With r2SCAN, we obtain for Cu2 Ge2 H1 La2 N1 (#115) a volume of 17.8 Å³ per atom.
With GFN1-xTB (tight binding), we obtain for Al2 In1 P3 (#12) (at 1.5 GPa) a volume of 23.2 Å³ per atom.
Experimentally, Ba3ZnSb2O9 (P63/mmc) has a volume of 14.29 Å³/atom (diffraction). Calculations on Ba3ZnSb2O9 (P63/mmc) with HSE06+D3 yield a volume of 13.9 Å³ per atom.
With r2SCAN, we obtain for Ge1 Si5 (#156) a volume of 20.5 Å³ per atom.
With r2SCAN+rVV10, we obtain for NaInO2 (R-3m) a volume of 12.2 Å³ per atom.
Calculations on NaAg2AlF6 (Fm-3m) with HSE06 yield a volume of 12.8 Å³ per atom.
As measured, GaSe (P63/mmc) has a volume of 24.13 Å³/atom (diffraction). With PET-OMat-S (machine-learned potential), we obtain for gallium selenide (#58) a volume of 27.4 Å³ per atom.
Calculations on Ni1 Pt5 Zn4 (#123) with PBEsol yield a volume of 13.8 Å³ per atom.